Simulation summary

TaNi5 (space group P-62m), -4.5% uniaxial strain along [0001] by PBEsol+DMFT => electronic heat capacity coefficient γ 12.312 mJ/(mol K²)
Ga₄Al₂FeY₂ (space group I4/mmm) by PBEsol+DMFT => electronic heat capacity coefficient γ 34.299 mJ/(mol K²)
SnAuCo (space group I4/mmm) by PBEsol+DMFT => electronic heat capacity coefficient γ 9.366 mJ/(mol K²)
Sc2HfCo3 (space group P4/mmm) by PBEsol+DMFT => electronic heat capacity coefficient γ 22.422 mJ/(mol K²)
Sc3TiN4 (space group P2/c) by PBEsol+DMFT => electronic heat capacity coefficient γ 3.864 mJ/(mol K²)
NiCo₂Ti (space group I4̄m2) by PBEsol+DMFT => electronic heat capacity coefficient γ 41.12 mJ/(mol K²)
Cu₃Co₄ (space group I4/mmm) by PBEsol+DMFT => electronic heat capacity coefficient γ 126.14 mJ/(mol K²)
Co₃Rh (space group P6₃/mmc) by PBEsol+DMFT => electronic heat capacity coefficient γ 46.48 mJ/(mol K²)
Co₃Ru (space group P6̄m2) by PBEsol+DMFT => electronic heat capacity coefficient γ 47.68 mJ/(mol K²)
NiAgI₄ (space group C2), +1.5% shear, axes [010] and [100] by PBEsol+DMFT => electronic heat capacity coefficient γ 24.414 mJ/(mol K²)
Ni₃CoGe₂ (space group P4mm) by PBEsol+DMFT => electronic heat capacity coefficient γ 12.114 mJ/(mol K²)
NiSi (space group Pmmn) by PBEsol+DMFT => electronic heat capacity coefficient γ 1.336 mJ/(mol K²) [lab value: NiSi (Pnma): Sommerfeld coefficient 1.73 mJ/(mol K²)]
GaCoFeV (space group F4̄3m), biaxially strained by -0.8% in the (001) plane by PBEsol+DMFT => electronic heat capacity coefficient γ 26.420 mJ/(mol K²)
cubic perovskite NbBaO₃, 6 GPa by PBEsol+DMFT => electronic heat capacity coefficient γ 4.135 mJ/(mol K²)
MoSnTi₂S₈ (space group Pmm2) by PBEsol+DMFT => electronic heat capacity coefficient γ 5.69 mJ/(mol K²)
MoSi₄C₅ (space group R3m), biaxially strained by +1% in the (0001) plane by PBEsol+DMFT => electronic heat capacity coefficient γ 3.09 mJ/(mol K²)
CoNbP (space group Pnma) by PBEsol+DMFT => electronic heat capacity coefficient γ 6.852 mJ/(mol K²)
Ruddlesden–Popper V₂Sr₃O₇, 1.5 GPa by PBEsol+DMFT => electronic heat capacity coefficient γ 17.95 mJ/(mol K²)
InCoSc₃ (space group P6₃/mmc) by PBEsol+DMFT => electronic heat capacity coefficient γ 13.730 mJ/(mol K²)
V₄Ta₂N₃ (space group C2/m) by PBEsol+DMFT => electronic heat capacity coefficient γ 14.589 mJ/(mol K²)
Co₂MnCrTa₂ (space group C2/m) by PBEsol+DMFT => electronic heat capacity coefficient γ 20.694 mJ/(mol K²)
Co₂Cu₂Ti (space group I4/mmm) by PBEsol+DMFT => electronic heat capacity coefficient γ 119.60 mJ/(mol K²)
CoLaSi₃ (space group I4mm) by PBEsol+DMFT => electronic heat capacity coefficient γ 4.925 mJ/(mol K²)
V4NiGa (space group Cmmm) by PBEsol+DMFT => electronic heat capacity coefficient γ 12.660 mJ/(mol K²)
KFe2Se3 (space group Cmcm), (110) surface, 6.9 Å film by PBEsol+DMFT => electronic heat capacity coefficient γ 23.370 mJ/(mol K²)
Ni₄TaHfSi₄ (space group Cmmm), 5 GPa by PBEsol+DMFT => electronic heat capacity coefficient γ 10.81 mJ/(mol K²)
FeHf₆Se₂ (space group P6̄2m) by PBEsol+DMFT => electronic heat capacity coefficient γ 12.969 mJ/(mol K²)
orthorhombic NiGe (space group Pnma) by PBEsol+DMFT => electronic heat capacity coefficient γ 1.372 mJ/(mol K²)
V2IrNi2Si4 (space group P3m1), +2% uniaxial strain along [0001] by PBEsol+DMFT => electronic heat capacity coefficient γ 36.792 mJ/(mol K²)
Pd₄BaO₈ (space group R3̄m), fixed BaNi₄O₈ cell by PBEsol+DMFT => electronic heat capacity coefficient γ 32.64 mJ/(mol K²)
Fe₂PdTe₄ (space group C2/m) by PBEsol+DMFT => electronic heat capacity coefficient γ 37.618 mJ/(mol K²)
In3Y4Fe2 (space group P2/m) by PBEsol+DMFT => electronic heat capacity coefficient γ 56.340 mJ/(mol K²)